DFT results

Crystal & Space group & System & experiment & Functional & Result \\
\hline
HfGeTe & P4/nmm & - & - & r2SCAN & energy of formation -0.76 eV per atom \\
beta-BaV$_2$(P$_2$O$_7$)$_2$ & - & neutral missing O atom ($\mathrm{Va_{O}}$), 2i, frac. coords. 0.26 0.6 0.66, μ_O at the O-rich limit & - & r2SCAN+U & change of net moment 0.0 μB \\
Sc4AuInC2 & P-6m2 & - & - & r2SCAN & band centre from the Fermi level (filled shells, In 5p) -1.90 eV; electrons per atom (filled shells, C 2p) 3.5; band centre from the Fermi level (filled shells, C 2p) -2.17 eV \\
tetragonal LaCuAlSi$_2$ & #107 & - & - & PBEsol & bulk modulus 97 GPa \\
Pm$\bar{3}$m KMnF$_3$(100) on a Fd$\bar{3}$m Si(100) substrate & - & - & - & r2SCAN+rVV10 & shortest distance across 1.68 Å; interface dipole -1.94 eV \\
triclinic C$_{20}$H$_{22}$N$_4$O$_6$ & #2 & - & - & r2SCAN+rVV10 & electron density of states mass 11 m_e; effective density of conduction states at 300 K 8.6e+20 per cm³; distance to the next conduction band 0.01 eV; hole mass 4.1 m_e; hole density of states mass 4.2 m_e; effective density of valence states at 300 K 2.1e+20 per cm³ \\
monoclinic Tl$_2$AgVCl$_6$ & #12 & - & - & r2SCAN+U+rVV10 & electron density of states mass 7.6 m_e; effective density of conduction states at 300 K 5.2e+20 per cm³; distance to the next conduction band of its spin 1.23 eV; hole mass 11 m_e; hole density of states mass 10 m_e; effective density of valence states at 300 K 8.5e+20 per cm³ \\
GaSb(110) contacted by VIr & - & - & - & r2SCAN & interface energy 1.07 J/m² \\
RuO2 & Pa-3 & - & RuO2 (P42/mnm): volume 10.45 Å³/atom (diffraction) & rev-vdW-DF2 & volume 9.5 Å³ per atom \\
fcc calcium metal(1 1 1) surface & - & Ca-terminated, with Ca beneath & - & r2SCAN & tensile surface stress averaged over directions 0.0 N/m \\
hexagonal barium aluminum oxide & #173 & Ti-on-Al substitution ($\mathrm{Ti_{Al}}$), Wyckoff position 6c at (0.15, 0.33, 0.7) & - & HSE06 & transition level above valence band (+1/0) 4.73 eV; transition level below conduction band (+1/0) 1.07 eV \\
CsCl-type thallium monobromide & - & - & formation enthalpy -173.2 kJ/mol (298.15 K) & LDA & energy of formation -0.75 eV per atom \\
cubic Cu$_3$SbTe$_4$ & #215 & - & - & r2SCAN & volume 27.8 Å³ per atom \\
orthorhombic Rb$_4$Pd & #59 & - & - & r2SCAN+rVV10 & calculated band gap 0.00 eV \\
delta1-lithium zinc orthophosphate & - & - & - & Boltzmann equation in r2SCAN & share of the lattice thermal conductivity that is tunnelling between modes at 300 K by the Boltzmann equation in r2SCAN 3.18 %; ratio of the best direction's lattice thermal conductivity to the worst's at 300 K by the Boltzmann equation in r2SCAN 1.32; lattice thermal conductivity in r2SCAN at 300 K in the worst direction 6.28 W/(m K); mean width of the phonons, as a share of their frequency, at 300 K by the Boltzmann equation in r2SCAN 1.82 %; mean lattice thermal conductivity at 300 K by the Boltzmann equation in r2SCAN 7.37 W/(m K) \\
triclinic C$_{15}$H$_{15}$N$_5$O$_3$Zn & #2 & - & - & r2SCAN+rVV10 & mean Bader basin volume (Zn) 10.5 Å³; mean Bader basin volume (C) 10.0 Å³; mean Bader basin volume (O) 16.9 Å³; mean Bader basin volume (N) 14.4 Å³; mean Bader basin volume (H) 5.8 Å³ \\
scheelite-type zirconium(IV) silicate & - & Zr on the Si site ($\mathrm{Zr_{Si}}$) & - & r2SCAN with HSE06 band edges & zero phonon line (electron capture at charge +1) 5.27 eV; relaxation energy (electron capture at charge +1) 1.08 eV; mean phonon energy (electron capture at charge +1) 67 meV; lower bound on the Huang Rhys factor (electron capture at charge +1) 16.1; classical barrier to nonradiative capture (electron capture at charge +1) 4.04 eV; emission peak if radiative (electron capture at charge +1) 4.18 eV \\
hexagonal La$_6$PdGa$_2$(11$\bar{2}$0) surface & #189 & - & - & r2SCAN & surface energy 0.89 J/m² \\
trigonal MgCdS$_2$ & #156 & - & - & LDA & calculated band gap 2.00 eV \\
monoclinic Sn$_2$TeSe$_3$ & #6 & for T = 300 K & - & r2SCAN+rVV10 & median speed (heat carriers along the best direction) 1.9 km/s; median lifetime (heat carriers along the best direction) 11 ps \\
monoclinic ScHf$_6$N & #15 & - & - & r2SCAN & bulk modulus 118 GPa \\
Cs3RbAu2As2 & Pm & - & - & r2SCAN+rVV10 & hole mass (at 3° from [10−1]) 0.96 m_e; hole mass (along b) 1.7 m_e; hole mass (along [101]) 3.0 m_e \\
CaCdSn2Se4 & P2/m & Ca vacancy & - & r2SCAN+rVV10 with HSE06 band edges & transition level above valence band (0/-1) 0.00 eV; transition level below conduction band (0/-1) 0.27 eV; transition level above valence band (-1/-2) 0.00 eV; transition level below conduction band (-1/-2) 0.27 eV \\
RuCu8 & I4/mmm & at 3 GPa & - & PBEsol & lowest optical phonon at the zone centre (negative if imaginary) 147.9 cm⁻¹ \\